Calculated properties

CaMgGe (space group Pnma, No. 62) / r2SCAN meta-GGA / density: 3.28 g/cm³ / cohesive energy: 3.22 eV/atom
KAuI3 (space group C2/m, No. 12) / GGA-PBE / volume: 42.8 Å³/atom; vs lab value: KAuI3 (P21/c): volume 39.01 Å³/atom (diffraction)
Cs4Ge2BrCl7 (space group Cm, No. 8) / HSE06 hybrid DFT / computed band gap: 2.48 eV
K2Sc2Se3S (space group Pm) / r2SCAN+rVV10, with polar phonons by Feynman's polaron / mass of the holes' large polaron: 0.708 mₑ
double perovskite Ca2ScSbO6 / r2SCAN meta-GGA / density: 4.68 g/cm³ / energy above competing phases: -54 meV/atom / cohesive energy: 5.74 eV/atom
HfSiS4 (space group I41/amd, No. 141) / MACE-MPA-0 (machine-learned potential) (remark: without LO-TO splitting) / highest zone-center phonon frequency: 521 cm-1
CaBiSbO6 (space group P312, No. 149) / r2SCAN, averaged at 300 K / mean hole mass: 5.02 mₑ
Al3N2P (space group P3m1, No. 156) / GGA-PBEsol (remark: doubtful) / Drude plasma energy (mean over directions): 2.977 eV / Drude plasma energy (in the basal plane): 3.212 eV / resistivity times mean free path, ρλ (along c): 52.00 10⁻¹⁶ Ω m²
3R-calcium disilicide (space group R-3m, No. 166) / GGA-PBEsol / resistivity times mean free path, ρλ (in the basal plane): 39.14 10⁻¹⁶ Ω m² / resistivity times mean free path, ρλ (along c): 35.68 10⁻¹⁶ Ω m²
AlBN2 (space group R3m, No. 160), +0.5% uniaxial strain parallel to [0001] / GGA-PBEsol / lowest optical phonon at the zone centre (negative if imaginary): 300.9 cm⁻¹ / mean lattice thermal conductivity at 300 K: 32.77 W/(m K) / lattice thermal conductivity across the c axis at 300 K: 29.54 W/(m K) / mean lattice thermal conductivity at 300 K with a single isotope of each element: 33.17 W/(m K)
Ba in GaN / VASP (PBE+U) / level above the valence edge: 1.216 eV / barrier to hole capture: 0.321 eV / log10 of the hole capture coefficient: -9.07 cm³/s / DLTS peak temperature: 579 K
caesium hexafluorozirconate (space group Pnnm, No. 58) / r2SCAN meta-GGA / density: 4.40 g/cm³ / cohesive energy: 5.06 eV/atom
Mn2Tc3O8 (space group C2/m) / r2SCAN+U / density: 5.86 g/cm³ / energy above competing phases: 14 meV/atom
Ti3SbN (space group Pm-3m, No. 221) / r2SCAN meta-GGA / density: 6.26 g/cm³ / energy above competing phases: 148 meV/atom / cohesive energy: 5.26 eV/atom / states at Fermi level: 0.67 per eV per atom
Sb2SiS3F4 (space group C2, No. 5) / an independent-particle absorption spectrum (r2SCAN+rVV10, shifted to HSE06's gap) / birefringence at 589 nm: 0.303 / refractive index at 589 nm: 2.16 / computed height of the onset of absorption above the band gap: 0.32 eV
HgCdSiTe4 (space group Pc, No. 7) / at 0 K, r2SCAN+rVV10 / largest clamped Pockels coefficient r: 8.20 pm/V / clamped n³r in the best direction: 245.2 pm/V / largest clamped n³r over the permittivity along the field: 18.32 pm/V
titanium orthosilicate (space group Cmmm, No. 65) / GGA-PBE / hole mass (harmonic mean over directions): 1.924 m_e / shear modulus (Hill average): 143.9 GPa / Young's modulus (Hill average): 358.9 GPa / Poisson's ratio (Hill average): 0.247 / longitudinal speed of sound in a polycrystal: 10.18 km/s
CrGeTe2 (space group Pnnm), (100) surface, 10.2 Å film / GGA-PBE / density of states within about 0.2 eV of the Fermi level: 0.293 states/eV per atom / spin polarisation near the Fermi level: 98.14 % / largest spin moment on one atom: 3.477 μB
VMnNi2Sb2 (space group P-4m2) / GGA-PBE / density: 7.52 g/cm³ / energy above competing phases: 109 meV/atom / cohesive energy: 4.19 eV/atom / states at Fermi level: 0.74 per eV per atom
cubic zinc telluride, biaxially strained by -0.5% in the (001) plane / PET-OMAD-S (machine-learned potential) / volume: 27.9 Å³/atom; vs lab value: unstrained ZnTe (F-43m): volume 28.22 Å³/atom (diffraction)
Cs2LiVO4 (space group Cmc21, No. 36) / r2SCAN meta-GGA / density: 4.26 g/cm³ / energy above competing phases: -29 meV/atom / cohesive energy: 4.82 eV/atom
LaNiNH (space group Pmmm, No. 47) / r2SCAN meta-GGA / lowest optical vibration at Γ: -34 cm⁻¹ / highest vibration at Γ, without the longitudinal shift: 1154 cm⁻¹
(001)-oriented CsRhPtPb2 surface (space group I-4m2, No. 119) / GGA-PBE / surface energy: 0.20 J/m2
Mg2ZnO3 (space group I4/mmm) / MS2 / computed band gap: 2.53 eV